Simulation summary

* MgMn4O8 (Pc, No. 7): r2SCAN+U asymptotic Curie temperature 33 K
* LaFe2Ga (Pmma, No. 51): r2SCAN ΔH_f -0.3 eV per atom
* M'-YTaO4 (P2/c), on the r2SCAN structure: r2SCAN0 calculated energy gap 6.8 eV [measured: optical gap = 5.1 eV (at an unstated temperature, from absorption and luminescence, on a powder)]
* Hf6PtBi2 (P-62m, No. 189): r2SCAN η_Q(Bi) 0.00
* Gd3CuO6 (P-1, No. 2): r2SCAN asymptotic Curie temperature -19 K
* MgHgZn2S4(103) surface (I-42m, No. 121): r2SCAN+rVV10 surface energy σ 0.7 J/m^2
* RuIrGa2 (Fm-3m, No. 225): r2SCAN Ru 4d orbital occupancy per atom 7.5, centroid of the occupied Ru 4d PDOS (E_F = 0) -2.13 eV, Ir 5d orbital occupancy per atom 8.1, centroid of the occupied Ir 5d PDOS (E_F = 0) -2.97 eV, Ga 4s orbital occupancy per atom 0.9, centroid of the occupied Ga 4s PDOS (E_F = 0) -7.90 eV
* CaEuRh2In4 (Amm2): r2SCAN average QTAIM atomic volume of Ca 14.4 Å^3, average QTAIM atomic volume of Eu 20.3 Å^3, average QTAIM atomic volume of Rh 24.0 Å^3, average QTAIM atomic volume of In 24.4 Å^3
* film of TiO2(112) [I41/amd] on AlGaN2(100) [Pmc21] [wurtzite (11-20)]: r2SCAN+rVV10 work of separation per unit area 2.88 J/m^2, shortest interatomic distance across the interface 1.75 angstrom, interface dipole potential step ΔV 1.10 eV
* Ag2CdZn3Ga2S8 (P1, No. 1): r2SCAN NN Ga–S separation 2.27 angstrom, NN Zn–S separation 2.31 angstrom, NN Cd–S separation 2.51 angstrom, NN Ag–S separation 2.52 angstrom
* Li3Sr3La5O12 (Pm, No. 6): r2SCAN average QTAIM atomic volume of Li 2.9 Å^3, average QTAIM atomic volume of Sr 16.6 Å^3, average QTAIM atomic volume of La 18.4 Å^3, average QTAIM atomic volume of O 15.2 Å^3
* Ag5As (Amm2, No. 38): r2SCAN Re(ε) at 633 nm -16, imaginary part of the dielectric function at 633 nm 20
* Li2Ca2Ta3O10 (I4/mmm, No. 139): r2SCAN (remark: metallic, and in good metals electrons carry most of the heat) B/G ratio 1.71, longitudinal sound velocity 5.96 km s⁻¹, S-wave velocity V_S 3.41 km s⁻¹, mean sound velocity v_m 3.79 km s⁻¹, characteristic Debye temperature Θ 493 K, amorphous limit of the lattice thermal conductivity 1.4 W/(m K)
* LaTaO4 (I41/a, No. 88), (001) biaxial strain, ε_∥ = +3.6%, ε_⊥ = 0: PET-OMat-S (machine-learned potential) minimum optical phonon frequency ω_min at the Γ point (imaginary modes negative) 81.74 cm⁻¹
* CrB-type YGe: AM05 minimum optical phonon frequency ω_min at the Γ point (imaginary modes negative) 108.5 cm⁻¹
* chalcopyrite ZnSnN2, -1% equibiaxial strain in (001): PBEsol minimum optical phonon frequency ω_min at the Γ point (imaginary modes negative) 134.5 cm⁻¹
* Zr2Ge3 (Pmmn), (001) surface: r2SCAN surface energy σ 1.1 J/m^2
* trigonal TbH3, electrons as charge carriers: HSE06 Seebeck coefficient S at T = 600 K and doping concentration 1e+18 cm⁻³ -102 μV/K, Seebeck coefficient S at T = 600 K and doping concentration 1e+19 cm⁻³ -260 μV/K, Seebeck coefficient S at T = 600 K and doping concentration 1e+20 cm⁻³ -107 μV/K
* LaPd3Au2 (P6/mmm, No. 191): r2SCAN ħω_p (intraband, unscreened) 4.22 eV, lowest principal unscreened plasma frequency 3.14 eV, lowest-energy plasmon 7.79 eV, −ε_1/ε_2 at 633 nm 0.09, opaque-surface solar absorptance α_sol 41 %, T_lum (film thickness 10 nm) 24 %
* Ag2Pd(NO2)4 (P21/c): r2SCAN shifted to the HSE06 gap 589 nm index of refraction with vibration direction nearly normal to (001) 1.95, index of refraction at 589 nm along a principal axis tilted 10° from a 2.13, index of refraction for b-polarized light (589 nm) 2.18
* MgCdSeS (Pc, No. 7): PBEsol average ε_∞ 5.889, n_avg (long-wavelength limit, mean over directions) 2.427
* LaCoIrP2 (I-4m2, No. 119): r2SCAN ΔH_f -1.0 eV per atom
* ordered Mg0.5Cd0.5Se (P-4m2, No. 115), valence-band holes: r2SCAN + SOC Seebeck coefficient S at T = 600 K and doping concentration 1e+18 cm⁻³ 661 μV/K, Seebeck coefficient S at T = 600 K and doping concentration 1e+19 cm⁻³ 464 μV/K, Seebeck coefficient S at T = 600 K and doping concentration 1e+20 cm⁻³ 274 μV/K, Seebeck coefficient S at T = 600 K and doping concentration 1e+21 cm⁻³ 121 μV/K
* Y8PtAs3Te4 (R-3m, No. 166): r2SCAN+rVV10 total spin magnetic moment with spin-orbit coupling 1.05 μB per formula unit